First-principles data

Calculations on B19 WIr with DFT (PBEsol) yield an average DOS within approximately ±0.2 eV of the Fermi level of 0.603 states/eV per atom, an average band velocity magnitude at EF of 5.888 10⁵ m/s, a ħω_p (directional average) of 6.720 eV and a ρ × λ (directional average) of 7.297 10⁻¹⁶ Ω m².
With PET-OMat-S+D3(BJ) (machine-learned potential), we obtain for the sodium magnesium lanthanum arsenide NaMg₄LaAs₄ (space group P2/m, monoclinic) (remark: without LO-TO splitting) a highest Γ-point phonon frequency of 307 1/cm.
With r2SCAN+U, we obtain for the rubidium vanadium fluoride RbVF₃ (space group Fd3̄m, cubic) an average volume per atom of 17 Å³/atom. Measurements on RbVF3 (Pm-3m) find a volume of 14.63 Å³/atom (diffraction).
Calculations on rock-salt LiF (+1.5% [001] uniaxial strain) with PET-OMAD-S (machine-learned potential) yield an E_strain of 0.581 meV atom⁻¹ and a uniaxial stress (tension positive) of 1.523 GPa.
With r2SCAN+rVV10, we obtain for B2 YbAu a net magnetization of 0.0 Bohr magnetons per atom.
With DFT (PBE), we obtain for Gd(OH)₃·H₂O (space group P2₁, monoclinic) (compare: mixture) a volume per atom (PBE) of 9.01 Å³/atom, a formation energy (DFT-PBE) of -1.632 eV atom⁻¹ and a maximum atomic magnetic moment (PBE) of 6.85 μB.
With hybrid DFT (HSE06), we obtain for ordered AuBr₀.₅Cl₀.₅ (space group Pmma, orthorhombic) a calculated Eg of 2.5 eV.
With DFT (r2SCAN), we obtain for the silver bismuth oxide AgBi₂O₆ (space group P2₁/c, monoclinic) a heat of formation of -0.7 eV atom⁻¹.
With DFT (r2SCAN), we obtain for the beryllium telluride BeTe (space group R3m, rhombohedral) a D_calc of 5.01 g/cc, an energy relative to the most stable decomposition products of -461 meV atom⁻¹ and a cohesion energy of 3.50 eV atom⁻¹. Experimentally, BeTe (F-43m) has a density of 5.09 g/cm³ and a cohesive energy of 661 kJ/mol (heats of formation).
With DFT (PBE), we obtain for rock-salt SrO (ε_biax = -3% in the (001) plane, all other strains zero) an E_strain of 22.95 meV atom⁻¹ and a mean in-plane stress (negative in compression) of -7.610 GPa.
With PBEsol, quasi-harmonic to first order, we obtain for the barium ruthenium antimonide BaRu₄Sb₁₂ (space group Im3̄, cubic) a PBEsol coefficient of linear thermal expansion (CLTE) at 300 K, averaged over the three axes of 8.8 ppm/K, a PBEsol mean coefficient of linear thermal expansion (CLTE) between 300 and 1000 K of 9.3 ppm/K, a GGA-PBEsol mean Grüneisen coefficient at 300 K of 1.57 and a PBEsol temperature derivative of pressure at constant volume at 300 K of 2.67 MPa/K.
Calculations on BeCN₂ (space group I4̄m2, tetragonal) with DFT (r2SCAN) yield a static dielectric constant ε0 of 6.
Calculations on SiS₂ (space group P4₂/nmc, tetragonal) with r2SCAN+rVV10 yield a separation ΔE between the top valence band and the next lower band at the hole band edge of 0.06 eV, a smallest splitting between the lowest and next conduction bands near the conduction band minimum of 0.06 eV and a minimum splitting between the top two valence bands near the VBM of 0.00 eV.
With hybrid DFT (HSE06), we obtain for the barium silver sulfide BaAg₂S₂ (space group P3̄m1, trigonal) a calculated Eg of 2.0 eV.
With hybrid DFT (HSE06), we obtain for BaCa₂Bi₂ intermetallic (space group Cmc2₁, orthorhombic) (remark: doubtful: the step to a band edge, which was taken from another method's bands, may not hold here) a calculated lowest direct bandgap of 0.324 eV.
With r2SCAN, averaged at 300 K, we obtain for the sodium zinc phosphide NaZnP (space group P6₃/mmc, hexagonal) an avg. mh* of 0.44 mₑ.